When NaDy(SO4)2·H2O (P3_121, #152) is calculated with r2SCAN, the 5d-projected electron count per Dy site in the occupied bands is 1.2, the centre of gravity of the occupied Dy 5d states with respect to the top of the valence band is -3.87 eV, the 1s-projected electron count per H site in the occupied bands is 0.3, the centre of gravity of the occupied H 1s states with respect to the top of the valence band is -6.60 eV, the 3p-projected electron count per S site in the occupied bands is 1.2 and the centre of gravity of the occupied S 3p states with respect to the top of the valence band is -5.99 eV.
We ran r2SCAN on Zr4NbTe4 (I4/m) and found that its CIELAB lightness L* is 72, its redness (a*) is 3, its b* is 8 and its chroma C* is 9.
We ran r2SCAN on neutral V_Pd in La2PdZn3 (Pmm2, #25) (Pd-rich chemical potentials) and found that its unrelaxed defect formation energy is 2.12 eV and its ΔM_net is 0.0 μB.
We ran r²SCAN+rVV10 on a-Hf30.3Mg4.5O65.2 (remark: a learned potential made the glass) and found that its density (d) is 8.979 g/cm3, its tensile modulus is 139 GPa, its mean cation coordination number is 6.21, its avg. bond length is 2.096 Å and its formation energy per atom is -3.65 eV/atom.
When Zn2GeSiP4 (I-4, #82) is calculated with r2SCAN (remark: signs depend on the cell's orientation), the e14 component of the piezoelectric stress tensor is -0.03 C/m², the e15 component of the piezoelectric stress tensor is 0.02 C/m², the e31 component of the piezoelectric stress tensor is -0.01 C/m² and the e36 component of the piezoelectric stress tensor is -0.08 C/m².
We ran r²SCAN+rVV10 on Mg3BiSb (P2_1/m, #11) (temperature: 300 K) and found that its median group velocity of heat-carrying phonons along the direction of highest thermal conductivity is 1.4 km/s and its median phonon lifetime (heat-carrying modes, κ_max direction) is 20 ps.
We ran r2SCAN on Pb (Im-3m, #229) (uniaxially strained by +0.5% along [001]) and found that its volume per atom is 31.0 Å³/atom. Experimentally, unstrained Pb (Fm-3m) has a volume of 30.33 Å³/atom (diffraction).
When TiS3 (Cmcm, #63) (under biaxial strain of +1.5% in the (010) plane, other dimensions fixed) is calculated with r²SCAN+D3(BJ), the lowest optical-branch frequency at the BZ center (negative for an imaginary mode) is 72.43 cm^-1.
When CaMgPd (Pnma) is calculated with r2SCAN, the free-carrier plasma frequency is 4.6 eV, the rms Fermi velocity is 0.67 ×10⁶ m/s, the DOS at EF summed over both spin channels is 0.40 per eV per atom, the electron-phonon interaction constant λel-ph is 0.18, the electron–phonon transport coupling constant λtr is 0.18 and the phonon energy ħω where cumulative λtr(ω) reaches λtr/2 is 12 meV.
We ran r2SCAN on Y2Pd3AgSi4 (P-4m2, #115) and found that its modulus of rigidity (G) is 48.5 GPa, its tensile modulus is 130 GPa, its Poisson's ratio is 0.34, its theoretical density is 6.84 g/cm3, its inverse volume compressibility is 134 GPa and its A^U is 0.15.
We ran r2SCAN on Y2Cu3AuGa4 (P-4m2, #115) and found that its electronic density of states at the Fermi level N(EF) is 0.43 per eV per atom.
When F on S's site next to N on S's site in 2H-MoS2 (P63/mmc) is calculated with HSE06 (remark: shallow levels aren't counted), the most positive stable charge state is 0 e and the lowest stable charge state is -1 e.
When cubic Cs3Sb (Fm-3m, #225) is calculated with r²SCAN+rVV10, the average volume of cesium atoms by Bader partitioning is 40.1 Å³ and the average volume of antimony atoms by Bader partitioning is 67.2 Å³.
When the B_Si–N_C complex in 4H-SiC is calculated with HSE06, the pair binding energy for (B_Si-N_C)⁰ from B_Si⁻ + N_C⁺ (positive if bound) is 0.88 eV.
We ran r2SCAN on HfZrIrCo (F-43m, #216) (remark: not the ground state) and found that its electronic density of states near the Fermi level (within about 0.2 eV) is 0.478 states/eV per atom, its Fermi-surface average of vF is 4.241 10⁵ m/s, its spin polarisation of the electronic states near the Fermi level is 49.37 %, its G_VRH is 73.79 GPa, its E_Hill is 194.3 GPa and its elastic modulus C11 is 273.0 GPa.
When Fd-3m LaNi2(110) on R3m BaTiO3(11-20) is calculated with r²SCAN+rVV10 with HSE06 band edges (remark: this method failed a lab check: a barrier's change between two metals on one substrate), the Ec − EF at the interface is 0.24 eV and the EF − Ev at the interface is 3.43 eV.
We ran r2SCAN on LaRu2In2B (P4/mmm, #123) and found that its real part of the dielectric function at 633 nm is 3.3 and its imaginary part of the dielectric function at 633 nm is 14.
When F migration by the vacancy mechanism in MgO (Fm-3m) (rock-salt, on O's site, paired with a vacancy of O, charge +3) is calculated with HSE06 (remark: The guest and the vacancy have formal charges of one sign, so they may repel, and be kept together only by the definition), the migration energy (Em) for three-dimensional transport is 1.52 eV and the highest saddle-point energy for solute jumps is 1.25 eV.
We ran r²SCAN+U on Al3CrO6 (Pc, #7) (temperature: 600 K) and found that its phonon thermal conductivity (κph) is 11 W m⁻¹ K⁻¹, its isotopically pure κph is 11 W m⁻¹ K⁻¹, its lattice thermal conductivity at a crystallite size of 100 nm is 8.2 W m⁻¹ K⁻¹, its lattice heat diffusivity is 2.7 mm²/s, its CV/V is 4.17 MJ/(m³ K) and its anharmonic linewidth/frequency (heat-capacity-weighted, %) is 1.8.
We ran TPSS on the (100) Li5CuO4 surface (C2/m, #12) (8.9 Å thick layer) and found that its surface ionization potential is 5.44 eV.
When a freestanding sheet of IrSnS4 (C2/m, #12) (number of layers: 2) is calculated with r²SCAN+SOC, the electronic density of states near the Fermi level (within about 0.2 eV) is 0.603 states/eV per atom.
When PdAuZn (Cm, #8) is calculated with r2SCAN (remark: metallic, and in good metals electrons carry most of the heat), the B/G is 3.52, the vl is 4.00 km/s, the shear sound velocity is 1.81 km/s, the mean acoustic wave velocity is 2.05 km/s, the Debye temperature (ΘD) is 245 K and the minimum phonon thermal conductivity is 0.69 W m⁻¹ K⁻¹.
When CaCo3Si2 (Imma, #74) (u: 7.9, double counting: fixed, bands: r2scan, kelvin: 600) is calculated with r²SCAN+DMFT at 600 K with U = 7.9 eV and a fixed double counting, paramagnetic, the gap in the paramagnetic DMFT spectral function is 0.0 eV, the DMFT mass enhancement is 1.38, the γ per formula unit (DMFT) is 10.7 mJ/(mol K²), the maximum persistent local moment μ_loc (one Cartesian component, paramagnetic DMFT) is 0.20 μB and the highest DMFT-calculated instantaneous local moment along the quantization axis is 1.31 μB.
When electrons in MgHfO3 (R3c) is calculated with r²SCAN+SOC, the Seebeck coefficient at 600 K and a carrier concentration of 1e+18 cm⁻³ is -826 μV K⁻¹, the Seebeck coefficient at 600 K and a carrier concentration of 1e+19 cm⁻³ is -628 μV K⁻¹, the Seebeck coefficient at 600 K and a carrier concentration of 1e+20 cm⁻³ is -430 μV K⁻¹ and the Seebeck coefficient at 600 K and a carrier concentration of 1e+21 cm⁻³ is -233 μV K⁻¹.